When orthorhombic SrCu6Al (space group Immm, No. 71) is calculated with r²SCAN, the Sr 4d partial density of states at the Fermi level per eV per Sr atom is 0.48, the Cu 3d partial density of states at the Fermi level per eV per Cu atom is 0.10 and the Al 3p partial density of states at the Fermi level per eV per Al atom is 0.62.

We ran r²SCAN+rVV10 shifted to the HSE06 gap on tetragonal Cu6TaNbTe8 (space group P-4m2, No. 115) and found that its calculated absorption threshold measured from the band-gap energy is 0.58 eV, its direct absorption edge (α = 10 μm⁻¹) is 2.36 eV, its direct optical absorption coefficient α at λ = 589 nm is 0.31 per μm and its theoretical maximum power conversion efficiency of a 0.5 μm thick solar cell from direct absorption is 14.0 %.

We ran r²SCAN on tetragonal BaMg2PtIn (space group I4mm, No. 107) and found that its density of states at the Fermi energy including spin-orbit interaction is 0.65 per eV per atom.

We ran optB88-vdW on a neutral nitrogen vacancy (site 2 of 3) in tetragonal HfTi5C3N3 (space group P4mm, No. 99) (48 atoms per supercell, pure elements as reference) (remark: doubtful: it includes the strain energy of another functional's geometry) and found that its E_f is 3.60 eV.

We ran HSE06 on BaLaSe2 (space group P63/mmc) and found that its calculated bandgap energy is 0.00 eV.

We ran r²SCAN on rhombohedral BiScS2 (space group R-3m, No. 166) and found that its electronic density of states at the Fermi level N(EF) is 0.14 per eV per atom.

When orthorhombic CsZnTiOF5 (space group Imma, No. 74) is calculated with r²SCAN, the cesium electric field gradient (Vzz) is 2.44 ×10²¹ V/m², the cesium electric field gradient (EFG) asymmetry parameter is 0.04, the absolute value of the nuclear quadrupole coupling constant of cesium is 0.203 MHz, the max. NQR freq. (Cs) is 0.043 MHz, the zinc electric field gradient (Vzz) is -3.78 ×10²¹ V/m² and the zinc electric field gradient (EFG) asymmetry parameter is 0.46.

We ran LAK on cubic TaGe (space group P213, No. 198) and found that its atomic volume is 17.2 A^3/atom.

When F on O's site in MgGeO3 (space group Pbca) (site 8c at 0.03 0.69 0.49) is calculated with HSE06, the (1-/1+) level relative to the valence band maximum is 4.27 eV and the (1-/1+) level's depth below the conduction band minimum is 0.73 eV.

We ran r²SCAN on KCa2InCl6 (space group R3) (on the lattice of KCa2InBr6) and found that its mean nearest-neighbour distance is 2.872 Å and its d_avg (Cl site to first-shell neighbours) is 3.000 Å.

When monoclinic Na2U2VS6 (space group C2/m, No. 12) is calculated with r²SCAN, the magnetization is 0.31 T and the spin polarization of the density of states at the Fermi level is 100 %.

When triclinic CoGaBrCl4 (space group P-1, No. 2) is calculated with r²SCAN+U+rVV10 shifted to the HSE06 gap, the long-wavelength limit of the optical refractive index n∞ is 1.78, the high-frequency dielectric constant is 3.17, the index of refraction at 589 nm is 1.81, the birefringence Δn at long wavelengths is 0.067, the birefringence at 589 nm is 0.075 and the reciprocal dispersive power is 32.

When the (010) surface of Hf5C4N (space group Immm) (4.6 Å film) is calculated with r²SCAN+SOC, the calculated bandgap energy is 0.00 eV.

We ran PBEsol on orthorhombic Al3BP3As (space group Pmm2, No. 25) (biaxial ε∥ = -1.5%, (001) plane) and found that its atomic volume is 18.1 A^3/atom.

We ran r²SCAN+rVV10 with HSE06 band edges on a barium oxide (100)/InGaSb2(001) [zincblende (100)] junction and found that its VBM of the film relative to the substrate is -2.92 eV and its CBM of the film relative to the substrate is 0.19 eV.

We ran HSE06+D3(BJ) on monoclinic SbNS2F6 (space group C2/m, No. 12) (remark: without LO-TO splitting) and found that its highest optical phonon frequency at Γ is 1576 cm^-1.

We ran r²SCAN on orthorhombic BaSr2ZnO4 (space group Cmcm, No. 63) and found that its formation energy is -2.60 eV per atom.

When orthorhombic BeGeN2 (space group Pna21, No. 33) (temperature: 300) is calculated with Boltzmann equation in r²SCAN, the κl,avg at T = 300 K (r²SCAN) is 68.0 W m-1 K-1, the lowest principal lattice thermal conductivity at 300 K from the phonon Boltzmann equation with r2SCAN force constants is 66.14 W m-1 K-1, the lattice thermal conductivity anisotropy ratio κ_max/κ_min at 300 K (BTE, r2SCAN) is 1.04, the mean phonon Γ/ω at 300 K (r2SCAN BTE) is 0.24 % and the off-diagonal fraction κOD/κL at 300 K (BTE, r2SCAN) is 0.21 %.

We ran r²SCAN+rVV10 on monoclinic Cu(OH)Cl (space group P21/c, No. 14) and found that its bulk modulus is 52 GPa. In the lab, it shows a bulk modulus of 49.2 GPa (monoclinic Phase-I, powder, 300 K, high-pressure synchrotron XRD).

When monoclinic CsAcGeO4 (space group P21/m, No. 11) is calculated with r²SCAN, the electron effective mass for density of states calculations is 0.41 m₀, the conduction band effective density of states Nc at 300 K is 6.7e+18 cm^-3, the energy separation to the next conduction band is 1.46 eV, the hole effective mass is 3.2 m₀, the mdh* is 5.8 m₀ and the 300 K effective density of valence-band states NV is 3.5e+20 cm^-3.

We ran r²SCAN+rVV10 on C8H6Mn2O6S3 (space group P21/m) and found that its electron effective mass along [010] is 0.69 m₀.

We ran r²SCAN on Ti5MoCo4 (space group P4/mmm) and found that its shear modulus G is 67.4 GPa, its Young modulus is 178 GPa, its Poisson's ratio ν is 0.32, its density is 6.85 g/cm3, its incompressibility K is 162 GPa and its universal elastic anisotropy index is 0.12.

When C49 ZrSi2 is calculated with BLYP, the G_iso is 78.1 GPa, the isotropic modulus of elasticity E is 189 GPa, the isotropic transverse contraction ratio is 0.208, the elastic modulus C11 is 202 GPa, the elastic modulus C12 is 62.4 GPa and the elastic modulus C13 is 65.2 GPa. Experiment gives ZrSi2 (Cmcm) a Young's modulus of 263 GPa (293 K) and a Poisson's ratio of 0.22.

We ran rVV10 on monoclinic TaPtSe3Te (space group Cm, No. 8) (biaxial ε∥ = -1.2%, (100) plane) (remark: without LO-TO splitting) and found that its highest optical phonon frequency at Γ is 247 cm^-1.